Simulation summary

Mg2AgAu4Zn (space group P4/mmm)
functional: r²SCAN
resistivity at 300 K (a): 6.8 μΩ cm
resistivity at 300 K (c): 7.6 μΩ cm

SrGaGe (space group P63/mmc)
functional: r²SCAN
resistivity at 300 K (a): 140 μΩ cm
resistivity at 300 K (c): 73 μΩ cm

Ni2Pd (space group Immm)
functional: PBEsol
resistivity at 300 K (a): 2.3 μΩ cm
resistivity at 300 K (b): 2.4 μΩ cm
resistivity at 300 K (c): 2.3 μΩ cm

MnCuSb (space group F-43m)
functional: PBEsol
resistivity at 300 K (a): 72 μΩ cm
resistivity at 300 K (c): 53 μΩ cm

SrPdSi3 (space group I4mm)
functional: r²SCAN
resistivity at 300 K (a): 18 μΩ cm
resistivity at 300 K (c): 37 μΩ cm

IrB (space group Cmcm)
functional: PBEsol with spin–orbit coupling
resistivity at 300 K (a): 10 μΩ cm
resistivity at 300 K (b): 16 μΩ cm
resistivity at 300 K (c): 13 μΩ cm

PrPdIn (space group P-62m)
functional: r²SCAN
resistivity at 300 K (a): 100 μΩ cm
resistivity at 300 K (c): 49 μΩ cm

SrNi2Al9 (space group P6/mmm)
functional: r²SCAN
resistivity at 300 K (a): 24 μΩ cm
resistivity at 300 K (c): 15 μΩ cm

Ta3W (space group P4/mmm)
functional: r²SCAN
resistivity at 300 K (a): 11 μΩ cm
resistivity at 300 K (c): 11 μΩ cm

D019 Ti3Al
functional: r²SCAN
resistivity at 300 K (a): 87 μΩ cm
resistivity at 300 K (c): 28 μΩ cm
experiment: resistivity 118 μΩ cm (295 K), resistivity 210 μΩ cm

SrIrGe3 (space group I4mm)
functional: PBEsol with spin–orbit coupling
resistivity at 300 K (a): 34 μΩ cm
resistivity at 300 K (c): 22 μΩ cm

SmNi4Si (space group Cmmm)
functional: r²SCAN
resistivity at 300 K (a): 22 μΩ cm
resistivity at 300 K (b): 14 μΩ cm
resistivity at 300 K (c): 17 μΩ cm

Hf5Si3 (space group P63/mcm)
functional: PBEsol with spin–orbit coupling
resistivity at 300 K (a): 54 μΩ cm
resistivity at 300 K (c): 27 μΩ cm

Sc3Zr3IrTe2 (space group P-62m)
functional: PBEsol with spin–orbit coupling
resistivity at 300 K (a): 170 μΩ cm
resistivity at 300 K (c): 47 μΩ cm

LuRhAl (space group Pnma)
functional: r²SCAN
resistivity at 300 K (a): 35 μΩ cm
resistivity at 300 K (b): 25 μΩ cm
resistivity at 300 K (c): 110 μΩ cm